Simulation summary

Compound & Space group & System & experimental value & Functional & Remark & Result \\
\hline
NbRh on Ge(111) & - & - & - & r2SCAN with HSE06 band edges & this method failed its lab check & n-SBH 0.45 eV; p-SBH 0.20 eV \\
monoclinic ScTeSe$_{4}$ & C2/m & - & - & r2SCAN+rVV10 & - & exfoliation energy (E$_{exf}$) 19.7 meV/Å^2; E$_{exf}$ (no vdW term) 5.81 meV/Å^2 \\
CuGaO2 & R-3m & temperature: 300, mass of: Ga, mass: 50.9 & - & Boltzmann equation in PET-MAD, on a structure that the potential relaxed and DFT didn't, with Ga's mass set to 50.9 & - & relative coherence contribution to the lattice thermal conductivity at 300 K (BTE, machine-learned potential, mass of one element modified) 0.62 %; Γ$_{4ph}$/Γ$_{total}$ of heat-carrying modes (300 K, MLIP-based BTE, modified mass for one element) 12.9 %; Λ$_{50}$ at 300 K (phonon BTE, MLIP, mass of one element changed) 82.1 nm; phonon BTE thermal conductivity in the a direction at 300 K from an ML potential with a modified mass for one atomic species 20.81 W m⁻¹ K⁻¹; BTE-calculated LTC along the b axis at 300 K using a machine-learned force field with one element assigned a different mass 20.81 W m⁻¹ K⁻¹; lattice thermal conductivity along the c axis at 300 K (BTE, machine-learning potential) with the atomic mass of one element changed 46.39 W m⁻¹ K⁻¹ \\
monoclinic Ba$_{2}$Ag$_{2}$Au & C2/m & - & - & DFT (r2SCAN) & - & N(E$_{F}$) with SOC 0.59 per eV per atom \\
monoclinic MnVF$_{5}$(001) & C2/c & terminated by a half layer of MnF, with F beneath, from the bulk band edges & - & hybrid DFT (HSE06) & - & surface ionization potential (IP) 7.38 eV \\
trigonal ZnPdTeO$_{6}$ & P$\bar{3}$1c & positive charge carriers (holes) & - & r2SCAN+SOC & - & Seebeck coefficient S at T = 300 K and doping concentration 1e+18 cm⁻³ 782 μV/K; Seebeck coefficient S at T = 300 K and doping concentration 1e+19 cm⁻³ 583 μV/K; Seebeck coefficient S at T = 300 K and doping concentration 1e+20 cm⁻³ 385 μV/K; Seebeck coefficient S at T = 300 K and doping concentration 1e+21 cm⁻³ 190 μV/K \\
monoclinic Cs$_{2}$Pu$_{2}$ZrS$_{6}$ & C2/m & - & - & r2SCAN+rVV10 & - & E$_{hull}$ 19 meV per atom; cohesion energy 4.97 eV per atom; density 5.11 g/cm³; ΔE$_{f}$ with SOC -1.923 eV per atom \\
C18H13BrO2S & P21 & - & - & r2SCAN+rVV10 & - & average net Bader charge per C atom 0.06 e; average net Bader charge per H atom 0.07 e; average net Bader charge per O atom -1.18 e; average net Bader charge per S atom 0.36 e; average net Bader charge per Br atom -0.06 e \\
YbTl3 & Pm-3m & - & - & DFT (r2SCAN) & - & unscreened plasma energy of the conduction electrons 6.99 eV; first (lowest) plasmon energy 10.48 eV; localised surface plasmon Q factor (−ε$_{1}$/ε$_{2}$) for 633 nm light 2.4; total solar absorptance of an opaque surface 16 %; visible transmittance T$_{vis}$ at a film thickness of 10 nm 31 %; interband ε$_{2}$ averaged over 800–2500 nm 62 \\
rhombohedral Ba$_{2}$CoRhGa$_{6}$ & R$\bar{3}$m & - & - & DFT (r2SCAN) & - & shear modulus μ 36.7 GPa; tensile modulus 94.4 GPa; ν 0.28; density 6.72 g/cm³; bulk modulus 73.2 GPa; universal elastic anisotropy index 1.4 \\
hexagonal Co$_{5}$Si & P$\bar{6}$2m & - & - & vdW-DF-C09 & - & magnetization M 0.95 μB per atom \\
rhombohedral MgCo$_{2}$MnO$_{6}$ & R3 & - & - & r2SCAN+U & - & formation enthalpy -1.75 eV per atom \\
monoclinic InSb$_{2}$Se$_{4}$Br & C2/m & - & band gap 1.35 eV (UV-vis diffuse reflectance) & r2SCAN+rVV10, corrected for spin-orbit coupling & - & computed smallest valence-to-conduction band separation at the same k-point 1.29 eV \\
LaMoN3 & R3c & at 300 K & - & DFT (r2SCAN) & - & Λ$_{median}$ of heat-carrying phonons 20 nm; median group speed of heat-conducting phonon modes 3.0 km s⁻¹; median lifetime of heat-carrying phonons 6.9 ps \\
SrAl2O4 & P21 & - & refractive index 1.649 (at 589 nm, least principal value) & r2SCAN0, of the electrons alone, at long wavelengths & - & birefringence δ 0.010; optical index n 1.613 \\
orthorhombic BaAl$_{4}$S$_{7}$(010) & Pmn2$_{1}$ & terminated by Ba (out of BaS$_{3}$), with 3 S (out of BaS$_{3}$) and 2 Al beneath, from the bulk band edges & - & DFT (r2SCAN) & - & surface ionization potential (IP) 4.49 eV \\
HgTl2SnI4 & C2/m & - & - & DD-r2SCANH & - & computed width of the largest electronic gap close to E$_{F}$ 2.416 eV; computed energy separation between the highest filled and lowest empty states 2.416 eV \\
hexagonal Y$_{2}$O$_{2}$S(01$\bar{1}$1) & P$\bar{3}$m1 & O-terminated, with Y beneath, from the bulk band edges & - & DFT (r2SCAN) & - & E$_{vac}$ − E$_{CBM}$ 2.22 eV \\
MgNiO2 & P4/mmm & - & - & r2SCAN+U & - & formation enthalpy -2.16 eV per atom \\
Ba2CoWO6 & Fm-3m & - & - & r2SCAN+U & - & mean Co spin moment together with the spin it induces in its surroundings 3 Bohr magnetons \\
Fe5SiC & Cmc21 & - & - & DFT (r2SCAN) & - & Fe-3d N(E$_{F}$) per eV per Fe atom 0.54; Si-3p N(E$_{F}$) per eV per Si atom 0.19; C-2p N(E$_{F}$) per eV per C atom 0.16 \\
Ca2RhZn & P21/m & - & - & DFT (r2SCAN) & - & second-order elastic constant C$_{44}$ 27.8 GPa; second-order elastic constant C$_{55}$ 22.4 GPa; second-order elastic constant C$_{66}$ 27.1 GPa; second-order elastic constant C$_{15}$ 2.8 GPa; second-order elastic constant C$_{25}$ 0.3 GPa; second-order elastic constant C$_{35}$ -4.8 GPa \\
tetragonal RhPd$_{2}$Pt & P4/mmm & - & - & DFT (r2SCAN) & - & unscreened plasma energy of the conduction electrons 7.04 eV; smallest eigenvalue of the unscreened plasma frequency tensor 6.90 eV; localised surface plasmon Q factor (−ε$_{1}$/ε$_{2}$) for 633 nm light 0.86; total solar absorptance of an opaque surface 22 %; visible transmittance T$_{vis}$ at a film thickness of 10 nm 17 %; hyperbolic window width 0.00 eV \\
rhombohedral Mn$_{2}$CrTiTe$_{6}$ & R3 & - & - & r2SCAN+rVV10 & - & magnetization M 1.21 μB per atom \\
perovskite CaPbO$_{3}$ & - & - & - & G0W0 with the Wannier-Mott model (from r2SCAN) & - & lowest G₀W₀-BSE excitation energy at Q = 0 1.78 eV \\
monoclinic KNaCoCl$_{4}$ & P2$_{1}$/m & - & - & hybrid DFT (HSE06) & - & computed energy gap 4.74 eV \\
trigonal TlCr$_{2}$RhO$_{8}$ & P$\bar{3}$m1 & - & - & r2SCAN shifted to the HSE06 gap & - & ordinary refractive index at 589 nm 2.87; refractive index along the c axis at 589 nm 2.44 \\
orthorhombic YRuCu & Cmcm & - & - & DFT (r2SCAN) & - & electronic DOS at the Fermi energy 0.63 per eV per atom \\
BiCuIrO6 & Pc & - & - & r2SCAN+U & - & electric field gradient V$_{zz}$ at Bi 19.7 ×10²¹ V/m²; asymmetry parameter of the electric field gradient at Bi 0.41; Bi quadrupolar coupling constant C$_{Q}$ (absolute value) 201 MHz; highest pure quadrupole resonance frequency of bismuth 33.0 MHz; electric field gradient V$_{zz}$ at Cu -20.0 ×10²¹ V/m²; asymmetry parameter of the electric field gradient at Cu 0.92 \\
rhombohedral ordered HgSe$_{0.8}$Te$_{0.2}$ & R3m & uniaxially strained by +2.4% along [0001], zero transverse strain & - & DFT (PBEsol) & - & min. optical phonon freq. at Γ (imag. as negative) 17.38 cm⁻¹ \\
orthorhombic Ba$_{3}$BiO$_{3}$Cl$_{3}$ & Pnma & - & - & hybrid DFT (HSE06) & - & computed energy gap 5.14 eV \\
post-perovskite CaRuO$_{3}$ & - & absolute temperature 600 K & - & DFT (r2SCAN) & - & lattice thermal conductivity κ$_{L}$ 8.0 W m⁻¹ K⁻¹; isotopically pure lattice thermal conductivity 8.0 W m⁻¹ K⁻¹; polycrystalline lattice thermal conductivity (100 nm grain size) 6.4 W m⁻¹ K⁻¹; lattice heat diffusivity 2.3 mm²/s; heat capacity at constant volume (C$_{v}$) 3.47 MJ/(m³ K); heat-capacity-weighted anharmonic linewidth (% of frequency) 2.2 \\